Compound; Symmetry; System; Method; Remark; Result; experimental value
Ba₂Pt₆SiSb; C2/m; -; DFT (r2SCAN); -; "perceptual lightness L* 78; CIE a* 0.00; CIELAB b* 1; CIELAB chroma C* 1"; -
KTl₂F₈; C2/m; -; DFT (r2SCAN); -; "K 3p orbital occupancy per atom 6.0; K 3p-band center vs. VBM (occupied states) -8.85 eV; Tl 6s orbital occupancy per atom 0.6; Tl 6s-band center vs. VBM (occupied states) -4.39 eV; Tl 6p orbital occupancy per atom 0.5; Tl 6p-band center vs. VBM (occupied states) -2.33 eV"; -
BaCaFe₄O₇; Cc; -; r²SCAN+U; -; "highest magnetic moment on any atom 3.70 μB; magnetic polarization J 0.00 T; energy gain of the FM state over the most stable alternative spin configuration -106 meV per magnetic atom"; -
Ba₆Au₅P; Immm; -; DFT (r2SCAN); -; ΔEf -0.85 eV/atom; -
Ba2Pt5Au12; R-3m; -; DFT (r2SCAN); -; "interband ε2 at 3 eV 13; interband ε2 at 5 eV 5.0"; -
Mg2ZnTe3; Cc; Li on Mg's site, site 4a at 0 0.08 0; r²SCAN+rVV10 with HSE06 band edges; further charges may be stable; "unpaired-electron count n_unp at a net charge of 0 1; unpaired-electron count n_unp at a net charge of -1 0.00"; -
RbGa3Br8; C2/m; -; r²SCAN+rVV10; -; "distance to the convex hull 48 meV per atom; cohesive energy per atom 2.87 eV/atom; D_calc 3.68 g/cm3"; -
ordered Ta₁.₅Nb₀.₅Fe; P4/mmm; -; r²SCAN + spin-orbit coupling; -; "MCA constant 3.30 MJ/m³; E_MCA 0.97 meV per magnetic atom"; -
CaAuGa6; P4/mmm; at 15 GPa; DFT (r2SCAN); -; average volume per atom 16.7 Å³/atom; -
L12 CrPt3; Pm-3m; -; DFT (r2SCAN); -; Cr spin moment 3.27 μB; ordered moment 2.88 μB (for Cr, polarized neutron diffraction)
Ni₂Nb₈O₁₅; C2/c; (1 0 2̄) surface; DFT (r2SCAN); -; work function 3.77 eV; -
ZrSnPtS6; Cm; -; DFT-LDA; -; hole eff. mass (directional harmonic avg.) 0.834 m_0; -
Sc₂PtCu₂; I4/mmm; -; vdW-DF-cx; doubtful: it includes the strain energy of another functional's geometry; ΔEf -0.66 eV/atom; -
Cu₂ZnF₆; Pnnm; -; DFT (r2SCAN); -; net spin moment 0.00 μB per atom; -
LiCuZn₂; P6₃/mmc; -; PET-MAD-S 1.6 (machine-learned potential); -; average volume per atom 14.4 Å³/atom; -
NpPd₂Si₂; I4/mmm; -; DFT (r2SCAN); -; "perceptual lightness L* 76; CIE a* 1; CIELAB b* 9; CIELAB chroma C* 9"; -
TaMo₃Se₆Te₂; P1; neutral Mo interstitial, simulation box of 24 atoms; DFT (r2SCAN); doubtful: the cells may differ in a second way, such as a distortion that only some of them made, so their differences needn't come from the stated change; DOS within ~0.4 eV of EF 0.254 states/eV per atom; -
Ba₂CuZn; R3m; -; rVV10; -; bulk modulus B0 17 GPa; -
SrPdAsO₆; P312; -; DFT (r2SCAN); -; "Pd magnetic moment 0.22 μB; O magnetic moment 0.11 μB"; -
VMo4Si3; I4/mcm; -; DFT (r2SCAN); -; ρλ product along the least favorable axis 18.6 ×10⁻¹⁶ Ω m²; -
ordered Mg₀.₂Zn₀.₈Se₀.₆Te₀.₄; R3m; (0001)-plane biaxial strain: +1%; DFT-LDA; -; "ΔE vs. the undeformed cell 1.752 meV per atom; direction-averaged in-plane stress σip (positive for tension) 1.105 GPa"; -
Pd₂AuSi₄; R3̄m; -; DFT (r2SCAN); -; D_calc 7.57 g/cm3; -
akimotoite (MgSiO₃); R3̄; -; DFT (PBEsol); -; ΔEf -2.82 eV/atom; formation enthalpy -1509 kJ/mol, or -3.128 eV/atom (akimotoite, 298 K)
NbVO₅; P4/nmm; -; DFT (r2SCAN); -; ΔEf -2.71 eV/atom; -